According to DFT-PBEsol, LuN (space group No. 225) has an orientation-averaged linear thermal expansion coefficient α_L(300 K) of 8.004 ppm/K, a Grüneisen γ(300 K) of 1.697, a heat capacity C_p at 300 K of 41.78 J/(mol K) and a S(298.15 K) of 46.92 J/(mol K).
According to PBEsol, harmonic, scheelite-type TcNaO4 (element: Na) has a top-to-bottom frequency ratio of the lowest-lying gap in the PBEsol phonon spectrum (1 when there is no gap) of 1.41, a harmonic ZPVE at the GGA-PBEsol level of 66.0 meV per atom, a vibrational entropy at 298 K (PBEsol) of 152.4 J/(mol K), an isochoric heat capacity at T = 298 K from harmonic lattice dynamics (DFT-PBEsol) of 114.0 J/(mol K), a normalized first moment of the Na partial phonon DOS (PBEsol) of 127 cm^-1 and a one-dimensional root mean square displacement of sodium atoms at 298 K (PBEsol) of 0.165 Å.
According to PET-OMat, harmonic (on a structure that the potential relaxed and DFT didn't), Ba2TaMoO6 (space group Fm-3m) has a first phononic band gap edge ratio from a machine-learned interatomic potential (upper/lower, 1 when there is no gap) of 1.26, a ZPE (MLIP) of 54.0 meV per atom, a vibrational entropy at 298 K by a learned potential of 246 J/(mol K) and a harmonic vibrational heat capacity at T = 298 K using a machine-learning force field (MLFF) of 206 J/(mol K).
According to DFT-PBEsol, Co2YSi2 (space group No. 139) has a min. optical phonon freq. at Γ (imag. as negative) of 176.9 cm^-1, an orientation-averaged linear thermal expansion coefficient α_L(300 K) of 8.180 ppm/K, a Grüneisen γ(300 K) of 1.522, a heat capacity C_p at 300 K of 110.90 J/(mol K) and a S(298.15 K) of 118.10 J/(mol K).
According to PET-OMAD-S (machine-learned potential), rock-salt NaBr (external pressure of 6 GPa) has an orientation-averaged linear thermal expansion coefficient α_L(300 K) of 16.29 ppm/K, a Grüneisen γ(300 K) of 1.346, a heat capacity C_p at 300 K of 48.40 J/(mol K) and a S(298.15 K) of 73.30 J/(mol K). When NaBr (B1, Fm-3m) at ambient pressure is measured, the standard entropy is 86.82 J/(mol K) (298 K). When NaBr (Fm-3m) at ambient pressure is measured, the Grüneisen parameter is 1.55 (expansion) and the heat capacity is 52.3 J/(mol K) (298.15 K). When NaBr (NaCl type, Fm-3m) at ambient pressure is measured, the linear thermal expansion coefficient is 43 10⁻⁶/K.
At the harmonic phonons (r2SCAN, with PBE+U's Born charges) level, NiO (space group No. 225) shows an upper-to-lower edge frequency ratio of the lowest phonon band gap (r2SCAN, 1 if no gap) of 1, a r2SCAN ZPE of 58.8 meV per atom, a S_vib(298 K, r2SCAN) of 37.8 J/(mol K) and a r2SCAN harmonic phonon heat capacity at 298 K of 40.6 J/(mol K). In the lab, NiO (Fm-3m) shows a standard entropy of 38 J/(mol K) (cubic, 298 K) and a heat capacity of 44.31 J/(mol K) (298 K).
At the DFT-PBE level, Ir2P (space group No. 225) shows a min. optical phonon freq. at Γ (imag. as negative) of 177.5 cm^-1, an orientation-averaged linear thermal expansion coefficient α_L(300 K) of 8.525 ppm/K, a Grüneisen γ(300 K) of 2.732, a heat capacity C_p at 300 K of 70.35 J/(mol K) and a S(298.15 K) of 94.35 J/(mol K).
According to r2SCAN, harmonic, at constant volume, Lu3AlO6 (space group R-3) has a r2SCAN harmonic phonon heat capacity at 298 K of 192 J/(mol K).
At the r2SCAN+rVV10, harmonic level, CuCsO (space group No. 63) shows a highest lattice vibrational frequency from the r2SCAN meta-GGA of 657 cm^-1, a max. imag. phonon freq. (r2SCAN, listed as negative, 0 if none) of 0 cm^-1, a lowest ω_opt(Γ) (r2SCAN+vdW, negative if imaginary) of 45 cm^-1, a r2SCAN harmonic phonon heat capacity at 298 K of 65.7 J/(mol K), a centroid of the Cs-projected phonon DOS calculated with r2SCAN of 59 cm^-1 and a 1D u_rms(Cs) at 298 K (r2SCAN+rVV10) of 0.185 Å.
According to r2SCAN, harmonic, at constant volume, K2CoH5 (space group P4/mmm) has a r2SCAN harmonic phonon heat capacity at 298 K of 103.2 J/(mol K).
According to PET-OMAD-S (machine-learned potential), B1 ScS (external pressure of 5 GPa) has an orientation-averaged linear thermal expansion coefficient α_L(300 K) of 10.44 ppm/K, a Grüneisen γ(300 K) of 1.774, a heat capacity C_p at 300 K of 44.32 J/(mol K) and a S(298.15 K) of 47.22 J/(mol K).
According to DFT-PBEsol, CdGeN2 (space group No. 166) has a min. optical phonon freq. at Γ (imag. as negative) of 81.55 cm^-1, an orientation-averaged linear thermal expansion coefficient α_L(300 K) of 10.95 ppm/K, a linear thermal expansion coefficient perpendicular to the c axis at 300 K of 10.63 ppm/K, a linear expansion coefficient α_∥c at 300 K of 11.61 ppm/K, a Grüneisen γ(300 K) of 2.031 and a heat capacity C_p at 300 K of 82.28 J/(mol K).
According to DFT-PBE, rock-salt NaCl (space group No. 225) has an orientation-averaged linear thermal expansion coefficient α_L(300 K) of 41.83 ppm/K, a Grüneisen γ(300 K) of 1.726, a heat capacity C_p at 300 K of 51.16 J/(mol K) and a S(298.15 K) of 74.32 J/(mol K). As measured, NaCl (Fm-3m) has a linear thermal expansion coefficient of 40 10⁻⁶/K (300 K), a Grüneisen parameter of 1.58 (298 K, thermodynamic Grüneisen parameter), a heat capacity of 51.4 J/(mol K) (granulated salt) and a standard entropy of 72.38 J/(mol K) (298 K).
According to PBEsol, harmonic, at constant volume, Sc3LiC4 (space group No. 71) has an isochoric heat capacity at T = 298 K from harmonic lattice dynamics (DFT-PBEsol) of 144.8 J/(mol K).
According to PET-OMAD-S (machine-learned potential), ordered RbBr0.25Cl0.75 (space group No. 221) has an orientation-averaged linear thermal expansion coefficient α_L(300 K) of 40.84 ppm/K, a Grüneisen γ(300 K) of 1.678, a heat capacity C_p at 300 K of 52.18 J/(mol K) and a S(298.15 K) of 99.72 J/(mol K).
At the PBEsol, quasi-harmonic to first order, at constant pressure, with the electrons' part, if any level, BaKP (space group No. 194) shows an isobaric heat capacity C_p at 300 K (PBEsol) of 75.9 J/(mol K).